{"compound": "Cs2BiCuBr6", "space_group": "Cm", "method": "DFT (r2SCAN)", "net moment [μB/atom]": 0.00}
{"compound": "NbNiP2", "space_group": "P63/mmc", "method": "DFT (r2SCAN)", "net moment [μB/atom]": 0.00}
{"compound": "RbO3I", "space_group": "R3m", "method": "DFT (PBEsol)", "remark": "doubtful: two programs disagree under PBEsol", "Poisson's ratio (Hill average)": 0.230}
{"compound": "TaMoSe4", "space_group": "C2/m", "method": "PBE+D3(BJ)", "energy of formation [eV/atom]": -0.73}
{"compound": "Te3O8", "space_group": "C2", "method": "DFT (r2SCAN)", "energy above competing phases [meV/atom]": 16}
{"compound": "Lu2TeO6", "space_group": "Aea2", "method": "hybrid DFT (HSE06)", "volume [Å³/atom]": 12.7}
{"compound": "ordered GeS0.5Te0.5", "space_group": "R3m", "system": "(0001) biaxial strain, ε = +0.75%", "method": "rev-vdW-DF2", "lattice constant a [Å]": 4.042, "lattice constant c [Å]": 20.33, "density [g/cm³]": 5.280, "mean distance to the nearest neighbour [Å]": 2.719, "shortest distance from S to its first shell of neighbours [Å]": 2.616, "longest distance from S to its first shell of neighbours [Å]": 2.616}
{"compound": "YBO3", "space_group": "P21/c", "measured": "YBO3 (Cmcm): volume = 10.89 Å³/atom (diffraction)", "method": "DFT (PBE)", "volume [Å³/atom]": 10.8}